Calculated properties

Formula  Symmetry  Case  Method  Result  observed
ZnO (zinc oxide)  P42/mnm  temperature: 300  r2SCAN meta-GGA  largest eigenvalue of κ_lat (r2SCAN, phonon BTE, T = 300 K) 28.39 W/(m K); κL (avg., isotopically pure, 300 K, r2SCAN-BTE) 27.34 W/(m K); τ_4ph⁻¹/τ_tot⁻¹ for heat-carrying modes (r2SCAN-BTE, T = 300 K) 13.0 %; phonon mean free path at 50% cumulative lattice thermal conductivity at 300 K (BTE, r2SCAN) 90.1 nm; κL along a at 300 K (BTE, r2SCAN) 24.27 W/(m K); BTE-calculated b-direction phonon thermal conductivity κph at 300 K in r2SCAN 24.27 W/(m K)  ZnO (wurtzite, P63mc): thermal conductivity 60 W/(m K) (in the basal plane)
27R-silicon carbide  -  -  r2SCAN meta-GGA  largest eigenvalue of κ_lat (r2SCAN, phonon BTE, T = 300 K) 398.34 W/(m K)  -
CdPt3O6  Cmmm  temperature: 300  r2SCAN meta-GGA  largest eigenvalue of κ_lat (r2SCAN, phonon BTE, T = 300 K) 51.91 W/(m K); κL (avg., isotopically pure, 300 K, r2SCAN-BTE) 42.71 W/(m K); τ_4ph⁻¹/τ_tot⁻¹ for heat-carrying modes (r2SCAN-BTE, T = 300 K) 6.0 %; phonon mean free path at 50% cumulative lattice thermal conductivity at 300 K (BTE, r2SCAN) 169.0 nm; κL along a at 300 K (BTE, r2SCAN) 39.74 W/(m K); BTE-calculated b-direction phonon thermal conductivity κph at 300 K in r2SCAN 33.18 W/(m K)  -
Cs4Mg3Br4Cl6  I4/mmm  -  r2SCAN meta-GGA  largest eigenvalue of κ_lat (r2SCAN, phonon BTE, T = 300 K) 1.45 W/(m K)  -
Be2InSbN4  Pmn21  -  r2SCAN meta-GGA  largest eigenvalue of κ_lat (r2SCAN, phonon BTE, T = 300 K) 13.36 W/(m K)  -
ZnGaAsS  R3m  temperature: 300, grain: 20  r2SCAN meta-GGA  largest eigenvalue of κ_lat (r2SCAN, phonon BTE, T = 300 K) 19.85 W/(m K); κL (avg., isotopically pure, 300 K, r2SCAN-BTE) 20.27 W/(m K); τ_4ph⁻¹/τ_tot⁻¹ for heat-carrying modes (r2SCAN-BTE, T = 300 K) 9.6 %; phonon mean free path at 50% cumulative lattice thermal conductivity at 300 K (BTE, r2SCAN) 179.6 nm; κL along a at 300 K (BTE, r2SCAN) 19.85 W/(m K); BTE-calculated b-direction phonon thermal conductivity κph at 300 K in r2SCAN 19.85 W/(m K)  -
xenotime-type holmium arsenate  -  -  r2SCAN meta-GGA  largest eigenvalue of κ_lat (r2SCAN, phonon BTE, T = 300 K) 12.95 W/(m K); lattice thermal conductivity enhancement on isotopic purification at 300 K (r2SCAN) 0.1 %  -
ZnAlAsS  R3m  -  r2SCAN+rVV10  largest eigenvalue of κ_lat (r2SCAN, phonon BTE, T = 300 K) 19.82 W/(m K)  -
MgZnS2  I-42d  temperature: 300  r2SCAN+rVV10  largest eigenvalue of κ_lat (r2SCAN, phonon BTE, T = 300 K) 15.27 W/(m K); κL (avg., isotopically pure, 300 K, r2SCAN-BTE) 15.15 W/(m K); τ_4ph⁻¹/τ_tot⁻¹ for heat-carrying modes (r2SCAN-BTE, T = 300 K) 9.0 %; phonon mean free path at 50% cumulative lattice thermal conductivity at 300 K (BTE, r2SCAN) 212.8 nm; κL along a at 300 K (BTE, r2SCAN) 14.39 W/(m K); BTE-calculated b-direction phonon thermal conductivity κph at 300 K in r2SCAN 14.39 W/(m K)  -
MgPo  P63mc  -  r2SCAN+rVV10  largest eigenvalue of κ_lat (r2SCAN, phonon BTE, T = 300 K) 6.31 W/(m K)  -
ZrO2 (zirconia)  P42/nmc  -  r2SCAN meta-GGA  largest eigenvalue of κ_lat (r2SCAN, phonon BTE, T = 300 K) 5.49 W/(m K)  -
ordered Mg0.8Zn0.2O  C2/m  -  r2SCAN+rVV10  largest eigenvalue of κ_lat (r2SCAN, phonon BTE, T = 300 K) 22.99 W/(m K)  -
Be2B2O5  Cmc21  temperature: 300  r2SCAN meta-GGA  largest eigenvalue of κ_lat (r2SCAN, phonon BTE, T = 300 K) 100.67 W/(m K); κL (avg., isotopically pure, 300 K, r2SCAN-BTE) 61.35 W/(m K); τ_4ph⁻¹/τ_tot⁻¹ for heat-carrying modes (r2SCAN-BTE, T = 300 K) 5.0 %; phonon mean free path at 50% cumulative lattice thermal conductivity at 300 K (BTE, r2SCAN) 74.4 nm; κL along a at 300 K (BTE, r2SCAN) 100.67 W/(m K); BTE-calculated b-direction phonon thermal conductivity κph at 300 K in r2SCAN 47.94 W/(m K)  -
MgCd2Se3  Cmc21  temperature: 300  r2SCAN+rVV10  largest eigenvalue of κ_lat (r2SCAN, phonon BTE, T = 300 K) 4.16 W/(m K); κL (avg., isotopically pure, 300 K, r2SCAN-BTE) 3.80 W/(m K); τ_4ph⁻¹/τ_tot⁻¹ for heat-carrying modes (r2SCAN-BTE, T = 300 K) 22.2 %; phonon mean free path at 50% cumulative lattice thermal conductivity at 300 K (BTE, r2SCAN) 126.7 nm; κL along a at 300 K (BTE, r2SCAN) 3.57 W/(m K); BTE-calculated b-direction phonon thermal conductivity κph at 300 K in r2SCAN 3.51 W/(m K)  -
Na4ZnP2  R-3m  -  r2SCAN+rVV10  largest eigenvalue of κ_lat (r2SCAN, phonon BTE, T = 300 K) 2.77 W/(m K)  -
PbSnS2  P21/c  temperature: 300  r2SCAN+rVV10  largest eigenvalue of κ_lat (r2SCAN, phonon BTE, T = 300 K) 1.75 W/(m K); κL (avg., isotopically pure, 300 K, r2SCAN-BTE) 1.31 W/(m K); τ_4ph⁻¹/τ_tot⁻¹ for heat-carrying modes (r2SCAN-BTE, T = 300 K) 9.4 %; phonon mean free path at 50% cumulative lattice thermal conductivity at 300 K (BTE, r2SCAN) 14.6 nm; κL along a at 300 K (BTE, r2SCAN) 1.45 W/(m K); BTE-calculated b-direction phonon thermal conductivity κph at 300 K in r2SCAN 0.82 W/(m K)  PbSnS2 (alloy, Pnma): thermal conductivity 1.16 W/(m K) (in the basal plane, 295 K)
Ru2ZrGe  Fm-3m  temperature: 300, grain: 20  r2SCAN+rVV10  largest eigenvalue of κ_lat (r2SCAN, phonon BTE, T = 300 K) 20.05 W/(m K); κL (avg., isotopically pure, 300 K, r2SCAN-BTE) 25.44 W/(m K); τ_4ph⁻¹/τ_tot⁻¹ for heat-carrying modes (r2SCAN-BTE, T = 300 K) 10.7 %; phonon mean free path at 50% cumulative lattice thermal conductivity at 300 K (BTE, r2SCAN) 24.7 nm; κL along a at 300 K (BTE, r2SCAN) 20.05 W/(m K); BTE-calculated b-direction phonon thermal conductivity κph at 300 K in r2SCAN 20.05 W/(m K)  -
Rb2BaSnTe4  P21/c  temperature: 300  r2SCAN+rVV10  largest eigenvalue of κ_lat (r2SCAN, phonon BTE, T = 300 K) 0.30 W/(m K); κL (avg., isotopically pure, 300 K, r2SCAN-BTE) 0.27 W/(m K); τ_4ph⁻¹/τ_tot⁻¹ for heat-carrying modes (r2SCAN-BTE, T = 300 K) 18.7 %; phonon mean free path at 50% cumulative lattice thermal conductivity at 300 K (BTE, r2SCAN) 6.7 nm; κL along a at 300 K (BTE, r2SCAN) 0.30 W/(m K); BTE-calculated b-direction phonon thermal conductivity κph at 300 K in r2SCAN 0.24 W/(m K)  -
GaSbO4 (gallium antimonate)  Cmmm  temperature: 300  r2SCAN meta-GGA  largest eigenvalue of κ_lat (r2SCAN, phonon BTE, T = 300 K) 44.78 W/(m K); κL (avg., isotopically pure, 300 K, r2SCAN-BTE) 33.51 W/(m K); τ_4ph⁻¹/τ_tot⁻¹ for heat-carrying modes (r2SCAN-BTE, T = 300 K) 4.2 %; phonon mean free path at 50% cumulative lattice thermal conductivity at 300 K (BTE, r2SCAN) 60.3 nm; κL along a at 300 K (BTE, r2SCAN) 19.28 W/(m K); BTE-calculated b-direction phonon thermal conductivity κph at 300 K in r2SCAN 35.17 W/(m K)  -
Cs2Ag2Cu2TaVTe8  P1  -  r2SCAN+rVV10  largest eigenvalue of κ_lat (r2SCAN, phonon BTE, T = 300 K) 0.47 W/(m K)  -
ordered HgAs0.5P1.5  P21  temperature: 300  r2SCAN+rVV10  largest eigenvalue of κ_lat (r2SCAN, phonon BTE, T = 300 K) 1.43 W/(m K); κL (avg., isotopically pure, 300 K, r2SCAN-BTE) 1.16 W/(m K); τ_4ph⁻¹/τ_tot⁻¹ for heat-carrying modes (r2SCAN-BTE, T = 300 K) 17.0 %; phonon mean free path at 50% cumulative lattice thermal conductivity at 300 K (BTE, r2SCAN) 69.8 nm; κL along a at 300 K (BTE, r2SCAN) 0.90 W/(m K); BTE-calculated b-direction phonon thermal conductivity κph at 300 K in r2SCAN 1.43 W/(m K)  -
Ag3NbSe4  P-43m  temperature: 300  r2SCAN+rVV10  largest eigenvalue of κ_lat (r2SCAN, phonon BTE, T = 300 K) 1.61 W/(m K); κL (avg., isotopically pure, 300 K, r2SCAN-BTE) 1.61 W/(m K); τ_4ph⁻¹/τ_tot⁻¹ for heat-carrying modes (r2SCAN-BTE, T = 300 K) 39.4 %; phonon mean free path at 50% cumulative lattice thermal conductivity at 300 K (BTE, r2SCAN) 42.4 nm; κL along a at 300 K (BTE, r2SCAN) 1.61 W/(m K); BTE-calculated b-direction phonon thermal conductivity κph at 300 K in r2SCAN 1.61 W/(m K)  -
CsCuO2  Cmcm  -  r2SCAN meta-GGA  largest eigenvalue of κ_lat (r2SCAN, phonon BTE, T = 300 K) 11.67 W/(m K)  -
ordered Ga0.25Al0.75Sb  P-43m  temperature: 300  r2SCAN+rVV10  largest eigenvalue of κ_lat (r2SCAN, phonon BTE, T = 300 K) 40.93 W/(m K); κL (avg., isotopically pure, 300 K, r2SCAN-BTE) 41.82 W/(m K); τ_4ph⁻¹/τ_tot⁻¹ for heat-carrying modes (r2SCAN-BTE, T = 300 K) 17.5 %; phonon mean free path at 50% cumulative lattice thermal conductivity at 300 K (BTE, r2SCAN) 744.7 nm; κL along a at 300 K (BTE, r2SCAN) 40.93 W/(m K); BTE-calculated b-direction phonon thermal conductivity κph at 300 K in r2SCAN 40.93 W/(m K)  -